Computed values

According to Boltzmann equation in PET-MAD, on a structure that the potential relaxed and DFT didn't, Cs2SiP2 (Ibam, orthorhombic) (temperature: 300) has a κC/(κP + κC) at room temperature (phonon BTE, ML potential) of 3 %, a proportion of heat-carrying phonon scattering due to 4-phonon interactions at room temperature (Peierls-Boltzmann equation, machine-learning force field) of 14 % and a phonon MFP at 50% of cumulative κL at room temperature from the Boltzmann transport equation with an MLIP of 11.3 nm. At the DFT (PBEsol) level, O replacing N (next to 2 Nb and 4 Ta) in ordered Ta0.5Nb0.5N (Pmm2, orthorhombic) (x_O = 25%) (remark: doubtful) shows a mean density of states in a window of roughly ±0.4 eV centred on EF of 0.322 states/eV per atom. According to a test of r2SCAN+rVV10's magnetic order (no splitting calculated), ordered VSe0.5S0.5 (P-6m2, hexagonal) has a HSE06 mean altermagnetic band splitting of 0.000 eV. At the DFT (PBE) level, Ca3PN (Pnma, orthorhombic) shows a ρ_calc of 2.60 g/cc, an E_compound − E_competing phases of -94 meV atom⁻¹ and a cohesive energy Ec of 3.96 eV atom⁻¹. At the r2SCAN, of the electrons alone, at long wavelengths level, K3Be4(P3O10)(PO4)2 (C2, monoclinic) shows a birefringence of 0.018 and a refr. index of 1.512. At the GLLB-SC level, NaNCO (R3m, rhombohedral) shows a calculated direct band gap of 8.385 eV. At the r2SCAN meta-GGA level, titanite-type CaAlTaO5 shows a high-frequency dielectric constant ε∞ (r2SCAN) of 3.66. According to MACE-MPA-0 (machine-learned potential), TaRuCN (P3m1, trigonal) has a lowest optical phonon frequency at Γ (imaginary shown as negative) of 53.66 cm⁻¹. According to r2SCAN+rVV10, Nb2PTe2 (R-3m) has a ρ_calc of 6.77 g/cc, an E_compound − E_competing phases of 42 meV atom⁻¹, a cohesive energy Ec of 5.16 eV atom⁻¹ and an electronic DOS g(EF) of 0.41 per eV per atom. At the HSE06 hybrid DFT level, chalcopyrite copper aluminum selenide (I-42d, tetragonal) shows a calculated min. direct gap of 2.28 eV, a ρ_calc of 4.70 g/cc and an E_compound − E_competing phases of -96 meV atom⁻¹. When it is measured, the band gap is 2.7 eV and the density is 4.69 g/cm³ (chalcopyrite, 298 K). At the DFT (PBEsol) level, zinc blende indium monoantimonide shows a G_Hill of 20.67 GPa, a Hill-averaged Young's modulus of 53.39 GPa, an elastic constant C11 of 61.06 GPa, an elastic constant C12 of 33.42 GPa, an elastic constant C44 of 27.09 GPa and a Hill-averaged Poisson ratio of 0.291. Experiment gives InSb (F-43m) a shear modulus of 22.1 GPa (isotropic average of measured elastic constants), a Young's modulus of 61.9 GPa (zincblende, isotropic polycrystal average), a C11 of 66.7 GPa (cubic, single crystal), a C12 of 36.7 GPa (single crystal, 298 K, adiabatic), a C44 of 30.2 GPa (cubic ZnS structure) and a Poisson's ratio of 0.298 (isotropic average of measured elastic constants). According to linear response in r2SCAN, SrPdGe3 (I4mm) has a dimensionless e-ph coupling constant of 0.52. At the r2SCAN meta-GGA level, KMnAsO4 (R-3, rhombohedral) shows a maximum local magnetic moment of 4.16 μ_B, a magnetization of 0.00 T and an energy change from FM to the most stable non-FM ordering of -78 meV per magnetic atom. At the PET-OMAD-S (machine-learned potential) level, Hf2Au (I4/mmm, tetragonal) ((001) biaxial strain, ε = +0.8%) shows a mean atomic volume of 19.9 Å³/atom. When unstrained Hf2Au (I4/mmm) is measured, the volume is 20.19 Å³/atom (diffraction). According to r2SCAN meta-GGA, Lu2Mo3O12 (Pbcn) has a total magnetic moment per atom of 0.00 μB/atom. At the PBEsol+DMFT at 600 K, paramagnetic level, Fe2O(PO4) (C2/c) (double counting: following, kelvin: 600) (remark: probably too wide) shows a paramagnetic DMFT band gap of 4.2 eV. According to r2SCAN meta-GGA, ordered Sn0.25Si0.75 (P-4m2, tetragonal) (uniaxially strained by -2.4% along [100]) has a mean atomic volume of 23.1 Å³/atom. At the DFT (PBEsol) level, Ba3BiO (Pm-3m) shows a room-temperature resistivity of 38.1 uOhm cm. At the r2SCAN meta-GGA level, KNa2BP2 (I4/mmm, tetragonal) shows a ρ_calc of 1.70 g/cc, an E_compound − E_competing phases of 22 meV atom⁻¹ and a cohesive energy Ec of 3.14 eV atom⁻¹. According to r2SCAN meta-GGA, TlBiF6 (P-6m2, hexagonal) has a mean atomic volume of 12.3 Å³/atom. According to DFT (PBEsol), BeZn3Te4 (P-43m, cubic) has an aggregate shear-wave velocity VS of 2.205 km s⁻¹ and a Debye characteristic temperature from elastic data of 245.7 K. At the PBE+SOC level, antifluorite dimagnesium stannide (Fm-3m, cubic) ((001) biaxial strain, ε = +1.5%) shows a calculated band gap of 0.00 eV. Experiment gives unstrained Mg2Sn (antifluorite, Fm-3m) a band gap of 0.33 eV (0 K). According to DFT (PBE), a neutral Cu vacancy in Cu2AlGaO4 (P-3m1) (32-atom cell, from the pure elements) has a defect formation energy of 1.07 eV. At the DFT (PBE) level, A7 elemental antimony (at a pressure of 1.5 GPa) (remark: doubtful) shows a mean density of states in a window of roughly ±0.2 eV centred on EF of 0.075 states/eV per atom.